## HfV2B6 [R-3m]
PET-OMAD-S (machine-learned potential) results
arithmetic mean of the Voigt and Reuss shear moduli: 222.2 GPa
Young's modulus (Voigt–Reuss–Hill average): 512.3 GPa
maximum zone-centre phonon frequency ω_max of the modelled cell: 947.4 cm-1
energy of mixing ΔE_mix (reference states: HfB2 and VB2, both in space group P6/mmm): 58.74 meV per atom
Poisson's ratio (Voigt–Reuss–Hill average): 0.152
longitudinal wave velocity of the polycrystalline aggregate: 8.466 km/s

## HgScGaI6 [P312]
r²SCAN+rVV10 results
electron effective mass for density of states calculations: 1.08 m0
smallest principal value of the conduction-band effective mass tensor: 0.72 m0
maximum directional electron effective mass: 0.77 m0
splitting between the lowest and next conduction bands at the conduction band minimum: 0.93 eV
density of states effective mass of holes mdh: 2.32 m0
hole effective mass in the lightest direction: 0.57 m0

## SrEuRh4As4 [P4/mmm]
r²SCAN results
D_calc: 8.11 g/cm³
energy relative to competing phases: 0 meV per atom
E_coh per atom: 4.63 eV per atom
density of states at the Fermi level: 0.54 per eV per atom

## B3P2N [Imm2]
GGA-PBE results
hole effective mass (harmonic mean over directions): 0.290 m0
arithmetic mean of the Voigt and Reuss shear moduli: 183.4 GPa
Young's modulus (Voigt–Reuss–Hill average): 420.5 GPa
maximum zone-centre phonon frequency ω_max of the modelled cell: 946.7 cm-1
energy of mixing ΔE_mix (reference states: BP and BN, both in space group F-43m): 328.6 meV per atom
Poisson's ratio (Voigt–Reuss–Hill average): 0.146

## TiVC [R3m]
r²SCAN results
D_calc: 5.118 g/cm³
mean nearest-neighbor separation: 2.041 Å
unit-cell parameter a: 3.000 Å
c-axis lattice parameter: 13.84 Å
V-site bond length averaged over the 3 nearest neighbours: 2.005 Å

## LiNb2Se4 [Pmma]
r²SCAN+D4 results
cell volume per atom: 20.2 Å³/atom

## hcp hafnium, strained +6.75% in shear between [1-100] and [11-20]
r²SCAN results
wavenumber of the lowest-lying optical phonon at the Brillouin zone centre (negative if imaginary): 84.90 cm-1

## α-titanium, (0001) in-plane biaxial strain of -3.6%
LDA results
remark: without LO-TO splitting
highest Γ-point phonon frequency: 235 cm-1

## ScGaN2 [R-3m]
PBEsol+SOC results
computed direct gap Eg,dir: 1.204 eV

## Tl4WO5 [P2_1]
HSE results
computed minimum direct energy gap: 3.22 eV

## MgZnTe2 [P-4m2]
GGA-PBEsol results
remark: doubtful
cell volume per atom: 30.5 Å³/atom

## Cs6O2IBr [P-6m2]
r²SCAN+rVV10 results
ΔEf: -1.54 eV per atom

## cubic perovskite BaFeO3
r²SCAN+rVV10 results
D_calc: 6.62 g/cm³
energy relative to competing phases: 57 meV per atom
E_coh per atom: 5.42 eV per atom
density of states at the Fermi level: 0.11 per eV per atom
expt.: BaFeO3 (perovskite type): density 6.303 g/cm³ (X-ray cell volume)

## LaRh2Si [Cmcm]
r²SCAN results
majority-minus-minority spin polarisation of the current: 0.0 %
lowest intraband plasma frequency over all polarization directions: 2.45 eV
maximum directional plasma frequency ωp,max: 3.75 eV
resistivity–MFP product: 21.5 10⁻¹⁶ Ω m²
best-axis ρλ product: 16.2 10⁻¹⁶ Ω m²
ρλ figure of merit along the least favorable axis: 33.5 10⁻¹⁶ Ω m²

## IrSbTe [P2_13]
r²SCAN results
D_calc: 10.94 g/cm³
energy relative to competing phases: -89 meV per atom
E_coh per atom: 4.46 eV per atom
expt.: density 11.2 g/cm³ (pyrite type, 298 K, ordered, X-ray density)

## CdTe (cadmium telluride) [P6_3/mmc]
AM05 results
cell volume per atom: 27.6 Å³/atom
expt.: CdTe (F-43m): volume 34.01 Å³/atom (diffraction)

## NaCa2Cu3Sb3 [P-6m2]
phonons alone in PBEsol, at 300 K results
electron mean free path λ (300 K): 13.2 nm

## BeHgS2 [R3m], +2.4% uniaxial strain parallel to [0001]
GGA-PBEsol results
longitudinal wave velocity of the polycrystalline aggregate: 4.278 km/s
speed of sound (shear waves, polycrystal): 2.274 km/s
Debye temperature derived from elastic moduli: 281.9 K

## AcThPSe3 [P2_1/m]
r²SCAN+rVV10 results
D_calc: 7.83 g/cm³
energy relative to competing phases: 47 meV per atom
E_coh per atom: 5.55 eV per atom

## SrFI [P4/nmm]
GGA-PBEsol results
stiffness matrix element C33: 12.92 GPa
stiffness matrix element C44: 12.38 GPa
Poisson's ratio (Voigt–Reuss–Hill average): 0.202
longitudinal wave velocity of the polycrystalline aggregate: 2.742 km/s
speed of sound (shear waves, polycrystal): 1.676 km/s
Debye temperature derived from elastic moduli: 185.5 K

## Cs3Mn4P3Cl2 [P4/mmm]
r²SCAN results
largest atom-resolved magnetic moment: 3.78 μ_B
Js: 0.00 T
FM stabilisation energy against the most favourable competing order: -384 meV per magnetic atom

## CsSbF6 [R-3]
r²SCAN results
magnetic moment per atom: 0.00 μB/atom

## Cs2TeI6 (cesium tellurium iodide) [Fm-3m], under 1.5 GPa
GGA-PBEsol results
wavenumber of the lowest-lying optical phonon at the Brillouin zone centre (negative if imaginary): 15.25 cm-1

## orthorhombic LaYO3 [Pnma]
HSE results
computed minimum direct energy gap: 6.36 eV
D_calc: 6.04 g/cm³
energy relative to competing phases: 31 meV per atom